Al1 B4 In1 (space group Pmmm), superlattice period 1 + 1; PBEsol+SOC; density of states within about 0.4 eV of the Fermi level 0.159 states/eV per atom
C1 Fe2 Mn1 Sc1 (space group P4/mmm), point defect Sc(Mn)^0, 40-atom simulation cell; r²SCAN; density of states within about 0.4 eV of the Fermi level 0.822 states/eV per atom; spin polarisation near the Fermi level -36.72 %; net spin moment of the cell 21.23 μB; largest spin moment on one atom 2.437 μB
Al2 C3 Ga1 Zr6 (space group C2/m); GGA-PBEsol; density of states within about 0.4 eV of the Fermi level 0.416 states/eV per atom
As2 In5 P3 (space group C2/m), point defect Se(P) (site 2 of 2), 1 out of 9; r²SCAN; density of states within about 0.4 eV of the Fermi level 0.416 states/eV per atom
C2 Ta1 Zr1 (space group C2/m), point defect Vac(Ta)^0, 32-atom simulation cell; r²SCAN; density of states within about 0.4 eV of the Fermi level 0.204 states/eV per atom
eta-Mn3N2 (space group I4/mmm), +1.5% biaxial strain in the (001) plane; GGA-PBEsol; density of states within about 0.4 eV of the Fermi level 0.621 states/eV per atom; highest zone-centre vibration of the computed cell 638.6 cm⁻¹; largest spin moment on one atom 2.565 μB; energy relative to the unstrained cell 5.690 meV/atom; vs experiment: unstrained Mn3N2 (I4/mmm): ordered moment = 3.4 μB (for Mn, 11 K, neutron powder diffraction)
Hf1 P6 Sc8 (space group R-3), at p = 1.5 GPa; r²SCAN; density of states within about 0.4 eV of the Fermi level 0.446 states/eV per atom; shear modulus (Hill average) 49.33 GPa; Young's modulus (Hill average) 122.9 GPa; elastic constant C11 157.5 GPa; elastic constant C12 59.65 GPa; elastic constant C13 53.35 GPa
Ag1 Cu12 Ge2 Ni1 (space group Imm2), biaxially strained by -3.6% in the (001) plane; GGA-PBEsol; density of states within about 0.4 eV of the Fermi level 0.337 states/eV per atom; energy relative to the unstrained cell 25.06 meV/atom; mean in-plane stress, positive in tension -9.178 GPa
Al1 Ga2 Te4 (space group P1); r²SCAN; density of states within about 0.4 eV of the Fermi level 0.217 states/eV per atom
Fe1 Nb3 Zr2 (space group R-3m); BEEF-vdW; density of states within about 0.4 eV of the Fermi level 0.993 states/eV per atom
CaCo2Si2N (space group I4/mmm), B substituting for N, 1 in 5; optPBE-vdW; density of states within about 0.4 eV of the Fermi level 0.433 states/eV per atom
Ag2 Au1 S2 (space group I4/mmm); r²SCAN; density of states within about 0.4 eV of the Fermi level 0.208 states/eV per atom